| formula | space group | theory | result | expt. |
|---|---|---|---|---|
| Fe2ZrSi2 | I4/mmm | PET-OMAD-S (machine-learned potential) | VRH shear modulus G 83.11 GPa; Hill-averaged Young's modulus 216.4 GPa; C$_{11}$ 272.6 GPa; C$_{12}$ 116.8 GPa; C$_{13}$ 146.3 GPa; C$_{33}$ 277.0 GPa | - |
| tetragonal FeKCl$_4$ | I$\bar{4}$ | r²SCAN+U | volume per atom 29.5 Å³/atom | FeKCl4 (P21): volume = 29.37 Å³/atom (293 K, diffraction) |
| K3NaRu2O8 | P-3m1 | DFT (r2SCAN) | volumetric mass density 3.37 g/cm³; signed distance to the hull of all other phases (positive above) 26 meV per atom; E$_{coh}$ per atom 4.25 eV atom⁻¹ | - |
| monoclinic NbTiLaO$_6$ | Cm | hybrid DFT (HSE06) | calculated direct band gap 4.92 eV | - |